tetragonal Cu4OI2 [I-42m, tetragonal] was studied in r2SCAN+rVV10, where its average volume per atom equals 20.5 Å^3/atom.
Within DFT-r2SCAN, monoclinic PbSiS2Se2 [C2, monoclinic] is found to have an average volume per atom of 28.6 Å^3/atom.
cubic Fr2AgFeF6 [Fm-3m, cubic] was studied in r2SCAN+U, where its average volume per atom equals 17.9 Å^3/atom.
U4Os7Be6 [Im-3m] was studied in DFT-r2SCAN, where its average volume per atom equals 14.6 Å^3/atom.
Within DFT-r2SCAN, orthorhombic LuIrSi [Pnma, orthorhombic] is found to have an average volume per atom of 17.0 Å^3/atom. In the lab, LuIrSi (Pnma) shows a volume of 16.97 Å³/atom (diffraction).
Within DFT-r2SCAN, trigonal TiVCSi [P-3m1, trigonal] is found to have an average volume per atom of 12.0 Å^3/atom.
cubic MnCo2Sn [Fm-3m, cubic] (uniaxial strain ε = +2% along [110]) was studied in PET-OMat-S (machine-learned potential), where its average volume per atom equals 13.5 Å^3/atom. Experimentally, unstrained MnCo2Sn (Fm-3m) has a volume of 13.57 Å³/atom (diffraction).
Within DFT-PBEsol, trigonal Sc3Sb2Te [P-3m1, trigonal] is found to have an average volume per atom of 24.5 Å^3/atom.
rhombohedral MnB2GeO6 [R-3, rhombohedral] (spins antiparallel between neighbouring (10-10) planes) was studied in DFT-PBEsol, where its average volume per atom equals 9.1 Å^3/atom.
rhombohedral Gd2H4Te [R-3m, rhombohedral] was studied in DFT-r2SCAN, where its average volume per atom equals 14.3 Å^3/atom.
orthorhombic Cu3FeSe4 [Pmn2_1, orthorhombic] was studied in DFT-r2SCAN, where its average volume per atom equals 20.6 Å^3/atom.
cubic NaMgAs [F-43m, cubic] was studied in PET-OMat-S (machine-learned potential), where its average volume per atom equals 23.5 Å^3/atom. As measured, NaMgAs (P4/nmm) has a volume of 23.26 Å³/atom (diffraction).
Within DFT-PBEsol, U3Sb4 [I-43d] (+1.6% biaxial strain in the (111) plane) is found to have an average volume per atom of 26.1 Å^3/atom. Experimentally, unstrained U3Sb4 (I-43d) has a volume of 27.02 Å³/atom (diffraction).
Within TM, monoclinic In3GaP3As [Pm, monoclinic] (-0.75% biaxial strain parallel to (001)) is found to have an average volume per atom of 24.4 Å^3/atom.
tetragonal CaPtSi3 [I4mm, tetragonal] was studied in DFT-r2SCAN, where its average volume per atom equals 17.6 Å^3/atom.
Within DFT-r2SCAN, cubic Y4Ga12Al [Im-3m, cubic] is found to have an average volume per atom of 19.1 Å^3/atom.
tetragonal BaCuF4 [P4/mbm, tetragonal] was studied in DFT-r2SCAN, where its average volume per atom equals 16.3 Å^3/atom. In the lab, BaCuF4 (Cmc21) shows a volume of 14.46 Å³/atom (diffraction).
Within DFT-r2SCAN, Li3Pu3TaS8 [R-3m] is found to have an average volume per atom of 21.8 Å^3/atom.
cubic Zr3ZnN [Pm-3m, cubic] was studied in revTPSS, where its average volume per atom equals 17.2 Å^3/atom.
Within WC, orthorhombic NbCu3Al8 [C222, orthorhombic] (external pressure of 12 GPa) is found to have an average volume per atom of 14.5 Å^3/atom.
Within r2SCAN+rVV10, monoclinic C15H15ClO6 [P2_1, monoclinic] is found to have an average volume per atom of 9.7 Å^3/atom.
Within DFT-PBEsol, cubic K2LiAlH6 (-0.8% biaxial strain parallel to (001)) is found to have an average volume per atom of 11.3 Å^3/atom.
Within DFT-r2SCAN, tetragonal Ir2CuZn [P4mm, tetragonal] is found to have an average volume per atom of 13.4 Å^3/atom.
Within r2SCAN+rVV10, C4H4Li2O6 [C2221] is found to have an average volume per atom of 9.3 Å^3/atom. In the lab, it shows a volume of 9.54 Å³/atom (120 K, diffraction).
Within DFT-r2SCAN, trigonal plutonium(III) oxysulfide (Pu2O2S) [P-3m1, trigonal] (uniaxial strain ε = +1.6% along [0001]) is found to have an average volume per atom of 17.9 Å^3/atom. Experimentally, unstrained Pu2O2S (P-3m1) has a volume of 18.13 Å³/atom (diffraction).
RaAgSF [P4/nmm] (+1.5% uniaxial strain along [001]) was studied in DFT-r2SCAN, where its average volume per atom equals 22.5 Å^3/atom.
Within r2SCAN+rVV10, tetragonal CdIn2SiP4 [I-42m, tetragonal] is found to have an average volume per atom of 23.2 Å^3/atom.
1T-VSe2 [P-3m1] was studied in rev-vdW-DF2, where its average volume per atom equals 19.7 Å^3/atom.
Within DFT-r2SCAN, tetragonal Ti8NiAu3 [P4/mmm, tetragonal] is found to have an average volume per atom of 16.4 Å^3/atom.
orthorhombic HgSbTe2 [Amm2, orthorhombic] was studied in DFT-r2SCAN, where its average volume per atom equals 30.0 Å^3/atom.
tetragonal BiCuSeO [P4/nmm, tetragonal] was studied in PET-OMAD-S (machine-learned potential), where its average volume per atom equals 16.9 Å^3/atom.
cubic Fr2TlInF6 [Fm-3m, cubic] was studied in DFT-r2SCAN, where its average volume per atom equals 21.6 Å^3/atom.